First-principles data

Q: What does HSE06 with spin-orbit coupling give for half-Heusler HfNiSn?
A: The HSE06+SOC band gap is 0.41 eV, the E_inv (HSE06, negative for inverted bands) is 1.22 eV and the HSE06 topological band gap is 0.00 eV.

Task: estimate the r2SCAN result for GeO2 (I-42d).
Answer: V/N 16.0 Å3/atom
Experiment gives GeO2 (P42/mnm) a volume of 9.26 Å³/atom (diffraction).

Q: What does an independent-particle absorption spectrum (r2SCAN, shifted to HSE06's gap) give for GeSSrTe (Pmn2_1) (remark: by direct transitions alone, 0.03 eV above the indirect gap)?
A: The optical absorption edge taken at α = 1 μm⁻¹ is 1.30 eV.

Q: What does r2SCANh give for FLa2NTe (Cmme)?
A: The calculated E_g^dir is 2.88 eV, the D_calc is 6.25 g/cm^3 and the formation energy ΔE_cp relative to the most competing phases is -59 meV per atom.